[LDA] Ir2Ni, thin film exposing the (001) face, about 12 Å thick ({110} on the underlying cubic axes), with Rh for the outermost Ir: density of states N(E) averaged over approximately EF ± 0.2 eV = 1.512 states/eV per atom
[r2SCAN] SrZrO3 (strontium zirconium trioxide) in P4mm, tetragonal: volume = 14 Å³/atom [lab value: SrZrO3 (Pnma): volume = 13.79 Å³/atom (diffraction)]
[r2SCAN] Ti3C2 MXene in P63/mmc, (0001) surface: E_vac − EF = 4.7 eV
[r2SCAN+U+rVV10] Na2Mn2(C2O4)(SO3)2·2H2O in C2/c, monoclinic: C46 = -7.8 GPa
[r2SCAN+rVV10] I-42d CuInTe2(001)/F-43m CdSe(100), coincidence cell 2: closest atomic contact across the interface = 2.41 Å
[PET-OMAD-S (machine-learned potential)] CNNb2Ta2 in P3m1, trigonal: heat of formation = -0.8 eV/atom
[r2SCAN+rVV10] Rh(001) on Li3PO4(110) (lithiophosphate structure) (remark: this method failed a lab check: a work of adhesion's change between two substrates): interfacial work of separation = 0.62 J m⁻², min(W_sep, 2γ_metal) = 0.62 J m⁻², equilibrium wetting angle θeq = 143 degrees
[r2SCAN+U] Tl3NiMn2Cl9 in P-3m1: Ni spin moment magnitude (with SOC) = 1.64 μ_B, Mn spin moment magnitude (with SOC) = 4.43 μ_B
[r2SCAN] CaPtSn in Pnma, (001) surface, ending in Ca over Pt: surface energy γ = 1.1 J m⁻²
[r2SCAN+rVV10 with HSE06 band edges] TmOI in P4/nmm, Te on I's site, in the growth that favours it most: formation energy (EF = Eg/2) = 0.51 eV
[LDA] CuGaSn in P4/nmm, tetragonal: density of states N(E) averaged over approximately EF ± 0.2 eV = 0.355 states/eV per atom
[HSE06] As2Ba2O10Pu in C2/m, monoclinic: calculated Eg = 3.5 eV
[r2SCAN] Ca3SrZn in Cm, monoclinic: incompressibility = 19 GPa
[r2SCAN with HSE06 band edges] HoAl3(BO3)4 in R32, F on O's site, site 9e at 0.85 0 0.5: free-to-bound emission linewidth at room temperature (hole capture in charge state 0) = 1.16 eV
[r2SCAN] YRu4P12 in Im-3, (110) surface, ending in P over 2 P: E_vac − EF = 4.7 eV
[r2SCAN+U] CoLa2MgO6 in R-3, rhombohedral: net magnetic moment μ = 0.0 Bohr magnetons per atom
[HSE06] DyTe2Tl in R-3m, rhombohedral: intrinsic Seebeck coefficient at 600 K = 275 uV/K, intrinsic Seebeck coefficient at 900 K = 162 uV/K
[PBEsol+DMFT] AuNNiSr2 in P4/mmm, tetragonal: maximum dynamically screened moment of a d shell in the paramagnetic state = 0.020 μ_B, largest unscreened (instantaneous) d-shell local moment = 0.711 μ_B, QP mass enhancement = 1.040
[r2SCAN+rVV10] Li5MgNaTe4(001) in P2_1/m, monoclinic: surface EA (semi-local DFT) = 1.48 eV, surface ionization potential (semilocal DFT) = 4.30 eV
[r2SCAN] TiNbCu in P4/nmm: volume = 15 Å³/atom
[r2SCAN+U] NiPtO3 in R-3: hull distance = 10 meV atom⁻¹, mass per unit volume = 9.47 g/cm³, ΔEf with SOC = -0.935 eV/atom
[r2SCAN] CeO4Ti in P2/c, monoclinic: hull distance = 28 meV atom⁻¹, cohesive energy = 6.83 eV/atom, mass per unit volume = 5.80 g/cm³
[r2SCAN] MgTe6Zn5 in P3m1, trigonal, +0.8% biaxial strain in the (10-10) plane: c lattice constant = 21.65 Å, mass per unit volume = 5.204 g/cm³, average nearest-neighbor distance ⟨dNN⟩ = 2.667 Å, shortest Zn–neighbor distance in the first coordination shell = 2.656 Å, maximum first-shell Zn–neighbour separation r_max = 2.676 Å, (10-10) out-of-plane strain = -0.604 %
[r2SCAN+rVV10] RbCe2SbS8 in Cm: ΔE(VB1–VB2) = 0.05 eV
[r2SCAN] GeMgRh in Pnma, orthorhombic: perceptual lightness L* = 77, a* = 4, CIELAB b* = 5, chroma (C*ab) = 6
[r2SCAN] Ga3Ir2Ru in Cmmm, orthorhombic: real part of the dielectric function at 633 nm = 3.6, imaginary part of the dielectric constant at a wavelength of 633 nm = 14
[HSE06] Na3Pm2PrS6 in C2/m, monoclinic (remark: 4f levels left out): calculated Eg = 3.1 eV
[r2SCAN] Co5MgZr4 in P4/mmm, tetragonal: unscreened Drude plasma frequency ħω_p = 3.27 eV, minimum unscreened ħω_p over polarizations = 2.01 eV, ħω of the lowest plasmon = 15.50 eV, solar absorptance of an opaque sample = 48 %, visible light transmittance of a 10 nm film = 23 %, width of the energy range where the principal components of Re ε differ in sign = 0.00 eV
[HSE06] Li2CaCeF8 in I-4: calculated Eg = 4.9 eV
[r2SCAN+rVV10] Ba2NSbZn in P2_1/m, monoclinic, at 600 K: a-axis lattice thermal conductivity = 1.0 W/(m K), lattice thermal conductivity along the b axis = 1.5 W/(m K), lattice thermal conductivity along the c axis = 0.83 W/(m K)
[r2SCAN] B5F3O7Pb in Cmc2_1, orthorhombic: conduction-band effective mass along b = 1.5 mₑ, electron effective mass along the c axis = 4.5 mₑ, electron m* (∥ a) = 27 mₑ
[r2SCAN+rVV10] Bi3CmS6 in P21/m: a-axis hole mass mh,a = 0.67 mₑ, b-axis hole mass mh,b = 1.3 mₑ, hole effective mass perpendicular to the ab plane = 6.6 mₑ